First-principles data

yttrium orthoborate (space group Ama2, orthorhombic) was studied in DFT (r2SCAN), where its Y 4d PDOS per atom integrated over occupied states equals 1.1, its normalized first moment of the occupied Y 4d projected density of states about the VBM equals -3.22 eV, its B 2p PDOS per atom integrated over occupied states equals 1.0, its normalized first moment of the occupied B 2p projected density of states about the VBM equals -4.42 eV, its O 2p PDOS per atom integrated over occupied states equals 4.9 and its normalized first moment of the occupied O 2p projected density of states about the VBM equals -2.72 eV. Ni7Co (space group Fm-3m, cubic) was studied in hybrid DFT (HSE06), where its magnetic moment per atom equals 0.94 μB/atom. Within r2SCAN+rVV10 with HSE06 band edges, the cubic ScNiSb (110)/orthorhombic InOF (101) interface is found to have a valence band offset Ev(film) − Ev(substrate) of 3.40 eV and a conduction band offset Ec(film) − Ec(substrate) of 0.618 eV. Within r2SCAN+rVV10, SnMgAsP (space group I2_12_12_1, orthorhombic) is found to have an average QTAIM charge of Mg of 1.61 e, an average QTAIM charge of Sn of 0.95 e, an average QTAIM charge of As of -1.20 e and an average QTAIM charge of P of -1.35 e. Within DFT (r2SCAN), IrRh4Nb5 (space group P4/mmm, tetragonal) is found to have a volume-normalized absorption cross section of a small nanosphere in water (400–700 nm) of 9.4 μm²/μm³ and a volume-normalized absorption cross section of a small nanosphere in water (700–1350 nm) of 5.2 μm²/μm³. La2YInC (space group P4/mmm) was studied in DFT (r2SCAN), where its C11 equals 124 GPa, its C12 equals 25.0 GPa, its C13 equals 37.0 GPa, its C33 equals 137 GPa, its C44 equals 50.4 GPa and its C66 equals 34.4 GPa. rubidium metatitanate (space group Cmce, orthorhombic) was studied in DFT (r2SCAN), where its energy spacing of the two uppermost valence bands equals 0.00 eV. GaCdSbS (space group R3m, rhombohedral) was studied in DFT (r2SCAN), where its ε∞ (r2SCAN) equals 9.21. Within r2SCAN with HSE06 band edges, a Mg_{Sc} center in scandium sesquiselenide (space group C2/m, monoclinic) (2d position, fractional coordinates 0, 0.5, 0.5, optimal growth conditions for forming this defect) is found to have a formation energy ΔEf with the Fermi level at the center of the bandgap of 0.13 eV. Within hybrid DFT (HSE06), Re2ThLa2N6 (space group I4/mmm, tetragonal) is found to have a calculated Eg^SOC of 0.00 eV. Within DFT (r2SCAN), NiCa (space group Cmcm, orthorhombic) is found to have an electric field gradient (EFG) Vzz at calcium nuclei of -1.77 ×10²¹ V/m², a quadrupole asymmetry parameter for calcium of 0.76, a magnitude of CQ(Ca) of 1.74 MHz, a highest zero-field quadrupole resonance frequency of the Ca nuclei of 0.350 MHz, an electric field gradient (EFG) Vzz at nickel nuclei of 2.79 ×10²¹ V/m² and a quadrupole asymmetry parameter for nickel of 0.04. Within optB88-vdW, Heusler GaVMn2 is found to have a cell volume per atom of 12.2 Å³ per atom. When it is measured, the volume is 14.15 Å³/atom (diffraction).